Simulation summary

CoNiCu3 [R3m], double counting: fixed, bands: pbesol, kelvin: 300 by PBEsol+DMFT at 300 K with a fixed double counting => magnetic-ion PDOS normalized to the total DOS at the poorer DMFT gap edge (0 when the gap is absent or determined by a wide band) 0.00 %
AlAs [F-43m], Ge migration by the vacancy mechanism, zinc-blende, on Al's site, paired with a vacancy of Al, charge -2 by DFT (r2SCAN) => migration barrier for 3D percolation 2.11 eV, maximum E_saddle among steps that move the dopant 2.11 eV
Ba2LaFe3O9 [P4/mmm] by DFT (r2SCAN) => maximum on-site magnetic moment 3.56 μB, net magnetization 0.24 T, magnitude of the spin polarisation of the Fermi-level density of states 29 %, energy of the lowest non-ferromagnetic order relative to the ferromagnetic state -37 meV per magnetic atom
TiNb2Mo [P4/mmm] by DFT (r2SCAN) => absorption cross section per unit volume of a small sphere in water from 400 to 700 nm 12 μm²/μm³, absorption cross section per unit volume of a small sphere in water from 700 to 1350 nm 4.4 μm²/μm³
Cs2NiCl5 [P4/mmm] by DFT-PBEsol => transverse sound velocity vt of the polycrystalline aggregate 1.673 km s⁻¹, Debye temperature derived from elastic moduli 175.7 K
CaGeSeO6 [P312] by DFT (r2SCAN) => calculated bandgap energy 3.48 eV
La3Ru2Pd [P4/mmm] by DFT (r2SCAN) => absolute value of eQV_zz/h at the palladium nucleus 5.37 MHz, highest ν_NQR(Pd) 1.61 MHz
Co4Zn [I4/m], (101) surface, 8.9 Å film by hybrid DFT (HSE06) => calculated bandgap energy 0.00 eV
RuO2(101) (P4_2/mnm)/Li2O(111) (Fm-3m) by r²SCAN+rVV10 (remark: this method failed a lab check: work of separation) => work of separation per unit area 0.726 J m⁻²
EuMnOTe2 [C2/m] by DFT (r2SCAN) => average Bader charge of Eu 1.68 e, average Bader charge of Mn 1.09 e, average Bader charge of O -1.33 e, average Bader charge of Te -0.72 e
SrAsO3 [Cm] by hybrid DFT (HSE06) => calculated bandgap energy 4.47 eV
TiNiGa [P-62m] by MACE-MPA-0 (machine-learned potential) => atomic volume 13.9 Å3/atom; vs lab value: volume 14.08 Å³/atom (diffraction)
Ti3Co4Cu [R-3m] by DFT (r2SCAN) => worst-axis ρ0λ 18.5 ×10⁻¹⁶ Ω m²
K2La2IrO7 [R-3c] by DFT (r2SCAN) => atomic volume 15.2 Å3/atom
K3AcAs2S8 [C2/c] by r²SCAN+rVV10 => Vzz(Ac) -11.6 ×10²¹ V/m², (Vxx − Vyy)/Vzz at the Ac site 0.08, Vzz(As) -4.75 ×10²¹ V/m², (Vxx − Vyy)/Vzz at the As site 0.36, absolute value of eQV_zz/h at the arsenic nucleus 35.8 MHz, highest ν_NQR(As) 18.3 MHz
Y2TiPt3Ge4 [P-4m2] by DFT (r2SCAN) => Vzz(Y) 3.51 ×10²¹ V/m², (Vxx − Vyy)/Vzz at the Y site 0.57, Vzz(Ti) 0.03 ×10²¹ V/m²